Calculated properties

r²SCAN run on Li4Y3ScS8 in R-3m finished: mean Bader basin volume (Li) = 3.9 Å³, mean Bader basin volume (Y) = 14.0 Å³, mean Bader basin volume (Sc) = 10.3 Å³, mean Bader basin volume (S) = 31.2 Å³
PBE+D3 run on lithium trivanadate in P21/m finished: volume = 11.2 Å³ per atom; vs measured: volume 11.48 Å³/atom (diffraction)